Crystal, Symmetry, System, lab value, Theory, Remark, Result
PdAg2, No. 12, -, -, r2SCAN meta-GGA, -, states at the Fermi level per eV per atom of its element (Pd 4d) 0.34; states at the Fermi level per eV per atom of its element (Ag 4d) 0.040
Ba2CoPO6, No. 225, spins alternating (001) planes, -, DFT (PBEsol), doubtful: the result may have an error that comes from the set-up or the analysis, largest spin moment on one atom 2.614 μB
CaGaSi, No. 109, -, -, r2SCAN meta-GGA, -, unscreened plasma energy of free electrons 4.38 eV; least unscreened plasma energy over polarisations 4.19 eV; lowest plasmon 13.87 eV; sunlight absorbed by an opaque piece 53 %; daylight through a 10 nm film 36 %; width of hyperbolic range 0.00 eV
β-Si3N4, -, O–Si complex (O_i–Si_N), -, r2SCAN meta-GGA, Si_N–O_i can rearrange into a lower defect, transition level above valence band (-1/-3) 4.21 eV
AgPb2Br5, No. 15, holes, -, r2SCAN + spin-orbit coupling, -, highest power factor over relaxation time (300 K) 7.0 ×10¹⁰ W/(m K² s); highest power factor over relaxation time (600 K) 13 ×10¹⁰ W/(m K² s); highest power factor over relaxation time (900 K) 17 ×10¹⁰ W/(m K² s)
Mg2SiO4, No. 36, at 15 GPa, "Mg2SiO4 (olivine, Pnma) at ambient pressure: density = 3.224 g/cm³", r2SCAN meta-GGA, -, lattice constant a 2.706 Å; lattice constant b 9.140 Å; lattice constant c 9.177 Å; density 4.117 g/cm³; mean distance to the nearest neighbour 1.814 Å; shortest distance from Si to its first shell of neighbours 1.688 Å
Tl2TaBr4Cl2, No. 12, -, -, r2SCAN+rVV10 shifted to the HSE06 gap, -, calculated onset above band gap 0.16 eV; onset of direct absorption at 10 per μm 2.56 eV; direct absorption at 589 nm 0.66 per μm; efficiency of an ideal solar cell 0.5 μm thick by direct absorption 14.3 %
ScGeF7, No. 11, -, -, r2SCAN meta-GGA, -, electron mass (along b) 1.5 m_e; electron mass (along a) 1.9 m_e; electron mass (normal to the ab plane) 30 m_e
MnAg5Au6, No. 71, -, -, r2SCAN meta-GGA, -, largest spin moment within a sphere 4.34 μB
PbS2, No. 164, -, -, HSE06+D3, -, volume 22.8 Å³/atom
BaCaO2, No. 62, "O-site Cl, site 4c at 0.16 0.25 0.75", -, HSE06 hybrid DFT, further charges may be stable, transition level above valence band (+1/0) 4.24 eV; transition level below conduction band (+1/0) 0.03 eV
Hf6PdSb2, P-62m, -, -, r2SCAN meta-GGA, -, absorption of a small sphere in water (400 to 700 nm) 15 μm²/μm³; absorption of a small sphere in water (700 to 1350 nm) 4.1 μm²/μm³
chalcopyrite CdSnP2, -, "Sn-site Al, in the growth that favours it most", -, r2SCAN+rVV10 with HSE06 band edges, -, formation energy with Fermi level in mid gap 0.32 eV
Ba2Au2AsP, No. 187, -, -, r2SCAN+rVV10, -, states at the Fermi level 0.060 per eV per atom
M′-type NdTaO4, -, at 300 K, -, r2SCAN meta-GGA, -, frequency below which heat is carried (50%) 63 cm-1; frequency below which heat is carried (90%) 240 cm-1
CaAgIrF6, No. 163, -, -, r2SCAN meta-GGA, -, bulk modulus 42 GPa
Ta3W, No. 71, -, -, r2SCAN meta-GGA, -, interband ε2 (0.5 eV) 47; interband ε2 (0.75 eV) 47; interband ε2 (1 eV) 43; interband ε2 (1.25 eV) 23; interband ε2 (1.5 eV) 14; interband ε2 (2 eV) 15
wurtzite BeO, No. 186, -, "thermal conductivity = 2.1 W/(cm K) (ceramic, 98% BeO), thermal conductivity = 370 W/(m K) (bromellite, in the basal plane), thermal conductivity = 2.2 W/(cm K) (ceramic, 99.5% BeO)", DFT (PBEsol), -, lowest optical phonon at the zone centre (negative if imaginary) 323.7 cm⁻¹; mean lattice thermal conductivity at 300 K 368.2 W/(m K); lattice thermal conductivity across the c axis at 300 K 369.2 W/(m K); lattice thermal conductivity along the c axis at 300 K 366.2 W/(m K); mean lattice thermal conductivity at 300 K with a single isotope of each element 376.1 W/(m K)
TbRhSi3, No. 107, -, -, r2SCAN + spin-orbit coupling, "The undoped crystal's own electrons and holes change the coefficient by 10 μV/K or more up to 10²¹ per cm³ at 300 K, up to 10²¹ at 600 K and up to 10²¹ at 900 K, and the second set's often at heavier doping and lower temperature too. Those values hang on the overlap, and on giving electrons and holes the same relaxation time. In the DFT code and without spin-orbit coupling, HSE06 gives these bands no gap", undoped carriers of each sign (300 K) 3.8e+21 per cm³; undoped carriers of each sign (600 K) 3.8e+21 per cm³; undoped carriers of each sign (900 K) 3.8e+21 per cm³
TeOF2, No. 29, -, TeOF2 (P21): volume = 15.07 Å³/atom (diffraction), rVV10, -, volume 16.2 Å³/atom
ScMg2Au4Zn, R-3m, -, -, r2SCAN meta-GGA, -, states at the Fermi level 0.41 per eV per atom
IrPtGa2, No. 123, Ir-193 Mossbauer data, -, r2SCAN meta-GGA, -, isomer shift against Ir metal (Ir) -1.14 mm/s
GaAlO3, No. 155, Al-site Si, -, r2SCAN with HSE06 band edges, -, transition level above valence band (+1/0) 5.99 eV; transition level below conduction band (+1/0) 0.03 eV
LuPdZn, No. 189, -, -, r2SCAN meta-GGA, -, absorption of a small sphere in water (400 to 700 nm) 25 μm²/μm³; absorption of a small sphere in water (700 to 1350 nm) 4.2 μm²/μm³
HfCo6Si4, No. 187, -, -, r2SCAN meta-GGA, -, resistivity times mean free path along worst axis 35.2 ×10⁻¹⁶ Ω m²
glassy SiO2, -, Si-site Nb, -, HSE06 hybrid DFT, this method missed its lab check; a learned potential made the glass; HSE06 spreads holes too much in silica; often inside a band, standard deviation over sites of the vertical level above valence band (charge 0 to -1) 0.08 eV
orthorhombic TlBr, -, n-type carriers, -, r2SCAN + spin-orbit coupling, -, Seebeck coefficient at 300 K (doping 1e+18 per cm³) -430 μV/K; Seebeck coefficient at 300 K (doping 1e+19 per cm³) -241 μV/K; Seebeck coefficient at 300 K (doping 1e+20 per cm³) -100 μV/K; Seebeck coefficient at 300 K (doping 1e+21 per cm³) -27 μV/K
CaZnMnF6, P-31c, -, -, r2SCAN+U, -, net moment 0.00 μB/atom
LaSF, No. 129, -, -, r2SCAN meta-GGA, -, mean Bader charge (La) 2.10 e; mean Bader charge (S) -1.27 e; mean Bader charge (F) -0.83 e
Ag6MoBr12, No. 148, -, -, HSE06 hybrid DFT, -, calculated band gap 0.00 eV
FrK4H5, No. 12, -, -, r2SCAN meta-GGA, -, r2SCAN gap without the coupling 3.13 eV
CuNiF5, No. 2, -, -, PBEsol+U, without LO-TO splitting, top optical phonon 651 cm-1